Calculated properties

r²SCAN+rVV10 predicts that zircon-type bismuth vanadate has a ρ of 6.33 g cm⁻³, an energy above the convex hull of competing phases of 18 meV per atom and an atomisation energy per atom of 5.30 eV per atom. As measured, BiVO4 (I41/amd) has a density of 6.25 g/cm³ (dreyerite, X-ray).

r²SCAN+rVV10 gives NaCl-type potassium iodide (remark: without LO-TO splitting) a top zone-centre optical mode of 110 1/cm. Experimentally, KI (Fm-3m) has a highest zone-centre phonon of 101 cm⁻¹ (film, far-infrared transmission).

DFT (r2SCAN) gives monoclinic B2Rh3Sc [C2/c] an ω_max(Γ) without LO-TO splitting of 691 1/cm, a lowest optical phonon frequency of 42 1/cm and a Sc vibrational wavenumber (in phase with its own images) of 161 1/cm.

DFT (PBEsol) gives Li2B2S5 [Cmcm] a theoretical band gap of 2.26 eV.

DFT (r2SCAN) predicts that hexagonal AlMn3Sc2 [P6_3/mmc] has a ρ of 4.51 g cm⁻³, an atomisation energy per atom of 3.82 eV per atom and a N(EF) of 0.611 per eV per atom.

DFT (r2SCAN) predicts that monoclinic Fe3Li3Mn2O8 [P2] has a ρ of 4.78 g cm⁻³, an energy above the convex hull of competing phases of 60 meV per atom and an atomisation energy per atom of 4.87 eV per atom.

r²SCAN+U predicts that Cs3Mo2Br9 [P-3m1] has a ρ of 4.48 g cm⁻³ and an energy above the convex hull of competing phases of 43 meV per atom.

PBE0@PBE predicts that A-lanthanum oxide (uniaxially strained by -3.6% along [0001]) has a theoretical band gap of 6.27 eV. In experiments on unstrained La2O3 (P-3m1), the band gap is 6.0 eV (approximate).

DFT (r2SCAN) predicts that orthorhombic BrCl4CsLi4 [Amm2] (remark: without LO-TO splitting) has a top zone-centre optical mode of 399 1/cm.

DFT (r2SCAN) gives cubic Ba7Ir4 [I-43m] a ρ of 7.46 g cm⁻³, an atomisation energy per atom of 3.74 eV per atom and a N(EF) of 0.61 per eV per atom.

r²SCAN+rVV10 predicts that Ba2HfTe2Se2 [Pnma] has a lowest optical phonon frequency of 21 1/cm and a frequency of the highest optical mode at the Γ point (LO–TO splitting included) of 277 1/cm.

DFT (PBE) predicts that orthorhombic CoCu2Ni2Rh [Pmm2] ((2+2) SL) has a total magnetic moment per atom of 0.60 μ_B/atom.

r²SCAN+D4 predicts that CuHgSeBr [Pmma] has a ρ of 6.85 g cm⁻³ and an energy above the convex hull of competing phases of 22 meV per atom. In the lab, CuHgSeBr (orthorhombic) shows a density of 6.9 g/cm³ (X-ray density from lattice parameters, X-ray diffraction).

DFT (PBEsol) gives trigonal As2CaO6 [P-31m] a ρ of 4.544 g cm⁻³, an average distance from each atom to its closest neighbor of 1.909 Å, a length of lattice vector a of 4.870 Å, a unit-cell edge length c of 5.086 Å and an average nearest-neighbor distance at the 6-coordinate As site of 1.851 Å. When it is measured, a = 4.83, c = 5.08 Å (PbSb2O6 type).

DFT (r2SCAN) gives cubic CaLi2Pb [Fm-3m] a ρ of 5.06 g cm⁻³, an energy above the convex hull of competing phases of -35 meV per atom and a N(EF) of 0.02 per eV per atom.

hybrid DFT (HSE06) gives Cu3BS3 [P63] a theoretical direct gap Eg^dir of 2.77 eV, a ρ of 4.32 g cm⁻³ and an energy above the convex hull of competing phases of 120 meV per atom.